Calculated properties

Calculations on orthorhombic Cu₂HgSnSe₄ in Pmn2₁ with r²SCAN+rVV10 yield a heat capacity C_v at 50 K of 84.0 J/(mol K), a heat capacity C_v at 100 K of 145.6 J/(mol K), a heat capacity C_v at 200 K of 182.4 J/(mol K), a heat capacity C_v at 298 K of 191.2 J/(mol K), a heat capacity C_v at 600 K of 197.6 J/(mol K) and a heat capacity C_v at 1000 K of 199.2 J/(mol K).
Calculations on trigonal Sr₃Fe₃SbSi₂O₁₄ in P321 with r²SCAN+U yield a heat capacity C_v at 50 K of 85 J/(mol K), a heat capacity C_v at 100 K of 196 J/(mol K), a heat capacity C_v at 200 K of 336 J/(mol K), a heat capacity C_v at 298 K of 421 J/(mol K), a heat capacity C_v at 600 K of 520 J/(mol K) and a heat capacity C_v at 1000 K of 552 J/(mol K).
With r²SCAN, we obtain for trigonal barium zinc niobate (Ba3ZnNb2O9) in P3̄m1 a heat capacity C_v at 50 K of 64 J/(mol K), a heat capacity C_v at 100 K of 156 J/(mol K), a heat capacity C_v at 200 K of 260 J/(mol K), a heat capacity C_v at 298 K of 308 J/(mol K), a heat capacity C_v at 600 K of 354 J/(mol K) and a heat capacity C_v at 1000 K of 366 J/(mol K).
With r²SCAN, we obtain for tetragonal CuGa₅S₈ in P4̄2m a heat capacity C_v at 50 K of 77 J/(mol K), a heat capacity C_v at 100 K of 171 J/(mol K), a heat capacity C_v at 200 K of 274 J/(mol K), a heat capacity C_v at 298 K of 311 J/(mol K), a heat capacity C_v at 600 K of 339 J/(mol K) and a heat capacity C_v at 1000 K of 346 J/(mol K).
Calculations on orthorhombic HfFe₂Si₂ in Pbcm with r²SCAN yield a heat capacity C_v at 50 K of 18.5 J/(mol K), a heat capacity C_v at 100 K of 55.0 J/(mol K), a heat capacity C_v at 200 K of 95.0 J/(mol K), a heat capacity C_v at 298 K of 109.5 J/(mol K), a heat capacity C_v at 600 K of 120.5 J/(mol K) and a heat capacity C_v at 1000 K of 123.0 J/(mol K).
Calculations on cubic Sr₆Al₇O₁₆ in I4̄3d with r²SCAN yield a heat capacity C_v at 50 K of 84 J/(mol K), a heat capacity C_v at 100 K of 226 J/(mol K), a heat capacity C_v at 200 K of 426 J/(mol K), a heat capacity C_v at 298 K of 534 J/(mol K), a heat capacity C_v at 600 K of 658 J/(mol K) and a heat capacity C_v at 1000 K of 699 J/(mol K).
Calculations on trigonal Ba₃P₆O₆N₈ in P3̄ with r²SCAN yield a heat capacity C_v at 50 K of 60 J/(mol K), a heat capacity C_v at 100 K of 140 J/(mol K), a heat capacity C_v at 200 K of 269 J/(mol K), a heat capacity C_v at 298 K of 354 J/(mol K), a heat capacity C_v at 600 K of 485 J/(mol K) and a heat capacity C_v at 1000 K of 538 J/(mol K).
Calculations on triclinic CaZrGeO₅ in P1̄ with r²SCAN yield a heat capacity C_v at 50 K of 22.4 J/(mol K), a heat capacity C_v at 100 K of 64.8 J/(mol K), a heat capacity C_v at 200 K of 121.6 J/(mol K), a heat capacity C_v at 298 K of 151.2 J/(mol K), a heat capacity C_v at 600 K of 184.0 J/(mol K) and a heat capacity C_v at 1000 K of 193.6 J/(mol K).
Calculations on monoclinic Ca₂BiInO₆ in P2₁/c with r²SCAN yield a heat capacity C_v at 50 K of 34 J/(mol K), a heat capacity C_v at 100 K of 92 J/(mol K), a heat capacity C_v at 200 K of 168 J/(mol K), a heat capacity C_v at 298 K of 203 J/(mol K), a heat capacity C_v at 600 K of 236 J/(mol K) and a heat capacity C_v at 1000 K of 244 J/(mol K).
With r²SCAN, we obtain for Ca3NbN3 in Cmcm a heat capacity C_v at 50 K of 21.0 J/(mol K), a heat capacity C_v at 100 K of 69.3 J/(mol K), a heat capacity C_v at 200 K of 121.8 J/(mol K), a heat capacity C_v at 298 K of 144.2 J/(mol K), a heat capacity C_v at 600 K of 165.2 J/(mol K) and a heat capacity C_v at 1000 K of 170.8 J/(mol K).
Calculations on tetragonal Ba₄GeP in P4/mmm with r²SCAN yield a heat capacity C_v at 50 K of 92.4 J/(mol K), a heat capacity C_v at 100 K of 129.0 J/(mol K), a heat capacity C_v at 200 K of 144.0 J/(mol K), a heat capacity C_v at 298 K of 147.0 J/(mol K), a heat capacity C_v at 600 K of 148.8 J/(mol K) and a heat capacity C_v at 1000 K of 149.4 J/(mol K).
Calculations on monoclinic BaYCoMnO₅ in Cm with r²SCAN+U yield a heat capacity C_v at 50 K of 35.1 J/(mol K), a heat capacity C_v at 100 K of 90.0 J/(mol K), a heat capacity C_v at 200 K of 160.2 J/(mol K), a heat capacity C_v at 298 K of 189.9 J/(mol K), a heat capacity C_v at 600 K of 215.1 J/(mol K) and a heat capacity C_v at 1000 K of 220.5 J/(mol K).
Calculations on YFe4Al8 in I4/mmm with r²SCAN yield a heat capacity C_v at 50 K of 31 J/(mol K), a heat capacity C_v at 100 K of 133 J/(mol K), a heat capacity C_v at 200 K of 248 J/(mol K), a heat capacity C_v at 298 K of 286 J/(mol K), a heat capacity C_v at 600 K of 315 J/(mol K) and a heat capacity C_v at 1000 K of 321 J/(mol K).
Calculations on orthorhombic europium(II) chloride (EuCl2) in Pnma with r²SCAN+rVV10 yield a heat capacity C_v at 50 K of 29.1 J/(mol K), a heat capacity C_v at 100 K of 54.0 J/(mol K), a heat capacity C_v at 200 K of 68.4 J/(mol K), a heat capacity C_v at 298 K of 71.7 J/(mol K), a heat capacity C_v at 600 K of 74.1 J/(mol K) and a heat capacity C_v at 1000 K of 74.4 J/(mol K). Experiment gives it a heat capacity of 75.21 J/(mol K) (298 K, adiabatic calorimetry).
Calculations on monoclinic gallium telluride (GaTe) in C2/m with r²SCAN+rVV10 yield a heat capacity C_v at 50 K of 20.8 J/(mol K), a heat capacity C_v at 100 K of 36.0 J/(mol K), a heat capacity C_v at 200 K of 45.4 J/(mol K), a heat capacity C_v at 298 K of 47.8 J/(mol K), a heat capacity C_v at 600 K of 49.4 J/(mol K) and a heat capacity C_v at 1000 K of 49.6 J/(mol K). Experimentally, it has a heat capacity of 49.4 J/(mol K) (298 K).
Calculations on rhombohedral cerium formate (Ce(HCO2)3) in R3m with r²SCAN+U yield a heat capacity C_v at 50 K of 36 J/(mol K), a heat capacity C_v at 100 K of 99 J/(mol K), a heat capacity C_v at 200 K of 152 J/(mol K), a heat capacity C_v at 298 K of 177 J/(mol K), a heat capacity C_v at 600 K of 234 J/(mol K) and a heat capacity C_v at 1000 K of 274 J/(mol K).
Calculations on triclinic In₂SiS₃ in P1̄ with r²SCAN+rVV10 yield a heat capacity C_v at 50 K of 61.2 J/(mol K), a heat capacity C_v at 100 K of 93.0 J/(mol K), a heat capacity C_v at 200 K of 121.8 J/(mol K), a heat capacity C_v at 298 K of 133.8 J/(mol K), a heat capacity C_v at 600 K of 145.2 J/(mol K) and a heat capacity C_v at 1000 K of 148.2 J/(mol K).
Calculations on tetragonal Cs₂CdBr₂Cl₂ in I4/mmm with r²SCAN+rVV10 yield a heat capacity C_v at 50 K of 102.9 J/(mol K), a heat capacity C_v at 100 K of 146.3 J/(mol K), a heat capacity C_v at 200 K of 165.9 J/(mol K), a heat capacity C_v at 298 K of 170.8 J/(mol K), a heat capacity C_v at 600 K of 173.6 J/(mol K) and a heat capacity C_v at 1000 K of 174.3 J/(mol K).
With r²SCAN, we obtain for kilchoanite (tricalcium disilicate) (Ca3Si2O7) a heat capacity C_v at 50 K of 25 J/(mol K), a heat capacity C_v at 100 K of 83 J/(mol K), a heat capacity C_v at 200 K of 164 J/(mol K), a heat capacity C_v at 298 K of 210 J/(mol K), a heat capacity C_v at 600 K of 268 J/(mol K) and a heat capacity C_v at 1000 K of 287 J/(mol K). In experiments on Ca3Si2O7 (P21/c), the heat capacity is 51.24 cal/(mol K) (298 K).
Calculations on garnet-type Na₃Li₃Cr₂F₁₂ with r²SCAN+U yield a heat capacity C_v at 50 K of 64 J/(mol K), a heat capacity C_v at 100 K of 184 J/(mol K), a heat capacity C_v at 200 K of 334 J/(mol K), a heat capacity C_v at 298 K of 406 J/(mol K), a heat capacity C_v at 600 K of 472 J/(mol K) and a heat capacity C_v at 1000 K of 488 J/(mol K).
With r²SCAN, we obtain for orthorhombic YMgCrS₄ in Imma a heat capacity C_v at 50 K of 28.7 J/(mol K), a heat capacity C_v at 100 K of 81.9 J/(mol K), a heat capacity C_v at 200 K of 138.6 J/(mol K), a heat capacity C_v at 298 K of 156.8 J/(mol K), a heat capacity C_v at 600 K of 170.1 J/(mol K) and a heat capacity C_v at 1000 K of 172.9 J/(mol K).
Calculations on orthorhombic Mn₃Sn₂ in Pnma with r²SCAN yield a heat capacity C_v at 50 K of 41.5 J/(mol K), a heat capacity C_v at 100 K of 85.5 J/(mol K), a heat capacity C_v at 200 K of 112.5 J/(mol K), a heat capacity C_v at 298 K of 119.0 J/(mol K), a heat capacity C_v at 600 K of 123.0 J/(mol K) and a heat capacity C_v at 1000 K of 124.0 J/(mol K).
With r²SCAN, we obtain for RbV5S8 in Cm a heat capacity C_v at 50 K of 57 J/(mol K), a heat capacity C_v at 100 K of 161 J/(mol K), a heat capacity C_v at 200 K of 274 J/(mol K), a heat capacity C_v at 298 K of 311 J/(mol K), a heat capacity C_v at 600 K of 339 J/(mol K) and a heat capacity C_v at 1000 K of 346 J/(mol K).
Calculations on monoclinic BaPt₂P₃ in P2₁/c with r²SCAN yield a heat capacity C_v at 50 K of 46.2 J/(mol K), a heat capacity C_v at 100 K of 79.8 J/(mol K), a heat capacity C_v at 200 K of 117.0 J/(mol K), a heat capacity C_v at 298 K of 132.6 J/(mol K), a heat capacity C_v at 600 K of 144.6 J/(mol K) and a heat capacity C_v at 1000 K of 147.6 J/(mol K).
Calculations on triclinic iron(II) hydrazinium sulfate (Fe(N2H5)2(SO4)2) in P1̄ with r²SCAN+U+rVV10 yield a heat capacity C_v at 50 K of 50 J/(mol K), a heat capacity C_v at 100 K of 123 J/(mol K), a heat capacity C_v at 200 K of 217 J/(mol K), a heat capacity C_v at 298 K of 282 J/(mol K), a heat capacity C_v at 600 K of 410 J/(mol K) and a heat capacity C_v at 1000 K of 495 J/(mol K).
With r²SCAN+rVV10, we obtain for hexagonal LaGaBi₂ in P6/mmm a heat capacity C_v at 50 K of 58.8 J/(mol K), a heat capacity C_v at 100 K of 84.4 J/(mol K), a heat capacity C_v at 200 K of 95.2 J/(mol K), a heat capacity C_v at 298 K of 97.6 J/(mol K), a heat capacity C_v at 600 K of 99.2 J/(mol K) and a heat capacity C_v at 1000 K of 99.6 J/(mol K).
With r²SCAN, we obtain for KNa2YSi6O15 in Imma a heat capacity C_v at 50 K of 68 J/(mol K), a heat capacity C_v at 100 K of 172 J/(mol K), a heat capacity C_v at 200 K of 320 J/(mol K), a heat capacity C_v at 298 K of 412 J/(mol K), a heat capacity C_v at 600 K of 540 J/(mol K) and a heat capacity C_v at 1000 K of 590 J/(mol K).
Calculations on monoclinic MgCoO₂ in P2₁/m with r²SCAN+U yield a heat capacity C_v at 50 K of 4.8 J/(mol K), a heat capacity C_v at 100 K of 24.8 J/(mol K), a heat capacity C_v at 200 K of 60.8 J/(mol K), a heat capacity C_v at 298 K of 78.4 J/(mol K), a heat capacity C_v at 600 K of 93.6 J/(mol K) and a heat capacity C_v at 1000 K of 97.6 J/(mol K).
Calculations on monoclinic Hg₂P₃Cl in C2/c with r²SCAN yield a heat capacity C_v at 50 K of 55.8 J/(mol K), a heat capacity C_v at 100 K of 87.6 J/(mol K), a heat capacity C_v at 200 K of 121.2 J/(mol K), a heat capacity C_v at 298 K of 134.4 J/(mol K), a heat capacity C_v at 600 K of 145.2 J/(mol K) and a heat capacity C_v at 1000 K of 148.2 J/(mol K).
Calculations on orthorhombic CsNdCdTe₃ in Cmcm with r²SCAN+rVV10 yield a heat capacity C_v at 50 K of 91.2 J/(mol K), a heat capacity C_v at 100 K of 129.0 J/(mol K), a heat capacity C_v at 200 K of 144.0 J/(mol K), a heat capacity C_v at 298 K of 147.0 J/(mol K), a heat capacity C_v at 600 K of 148.8 J/(mol K) and a heat capacity C_v at 1000 K of 149.4 J/(mol K).
Calculations on β-lithium vanadyl phosphate (LiVO(PO4)) with r²SCAN+U yield a heat capacity C_v at 50 K of 11.2 J/(mol K), a heat capacity C_v at 100 K of 45.6 J/(mol K), a heat capacity C_v at 200 K of 100.8 J/(mol K), a heat capacity C_v at 298 K of 132.0 J/(mol K), a heat capacity C_v at 600 K of 174.4 J/(mol K) and a heat capacity C_v at 1000 K of 188.8 J/(mol K).
With r²SCAN+U, we obtain for tetragonal Ba₂HfVO₆ in I4/mmm a heat capacity C_v at 50 K of 37 J/(mol K), a heat capacity C_v at 100 K of 96 J/(mol K), a heat capacity C_v at 200 K of 171 J/(mol K), a heat capacity C_v at 298 K of 205 J/(mol K), a heat capacity C_v at 600 K of 236 J/(mol K) and a heat capacity C_v at 1000 K of 244 J/(mol K).